DFT results

DFT-r2SCAN predicts that ZnIn2SnP4 (I-42m) has an average volume per atom of 24.2 Å3/atom.
r²SCAN+rVV10 predicts that KCeHgCl6 (P-31c) has an average volume per atom of 31.1 Å3/atom.
DFT-PBEsol gives Na3TeO4Cl (P-43m, cubic) an average volume per atom of 17.7 Å3/atom.
DFT-r2SCAN predicts that V5W2Mo (I4/mmm, tetragonal) has an average volume per atom of 14.1 Å3/atom.
r²SCAN+rVV10 predicts that Bi3InTe6 (Pm, monoclinic) has an average volume per atom of 35.3 Å3/atom.
N12 predicts that TaNb2Mo2Rh (I4mm, tetragonal) (at 12 GPa) has an average volume per atom of 15.5 Å3/atom.
DFT-r2SCAN predicts that Ni7Si (Fm-3m) has an average volume per atom of 10.5 Å3/atom.
DFT-r2SCAN gives La4Ag2ZnAl (R-3m, rhombohedral) an average volume per atom of 27.7 Å3/atom.
DFT-r2SCAN predicts that KTiS2 (R3m, rhombohedral) has an average volume per atom of 21.0 Å3/atom.
DFT-r2SCAN predicts that MgAl8 (I4/mmm) has an average volume per atom of 16.5 Å3/atom.
r²SCAN+rVV10 predicts that PtV2Se6 (C2/m) has an average volume per atom of 20.3 Å3/atom.
r²SCAN+rVV10 predicts that CeH2I3 (P-1, triclinic) has an average volume per atom of 36.5 Å3/atom.
DFT-r2SCAN predicts that CdHfO3 (Pnma, orthorhombic) has an average volume per atom of 12.4 Å3/atom.
PET-OMAD-S (machine-learned potential) gives RbLi2InBr5Cl (P1) an average volume per atom of 31.1 Å3/atom.
PBEsol+D3(BJ) predicts that Ca3PClIBr (Pmmm, orthorhombic) has an average volume per atom of 27.8 Å3/atom.
r²SCAN+D3(BJ) gives 21H-SiC (P3m1) (+1.5% biaxial strain in the (0001) plane) an average volume per atom of 10.5 Å3/atom. In experiments on unstrained SiC (R3m), the volume is 10.33 Å³/atom (diffraction).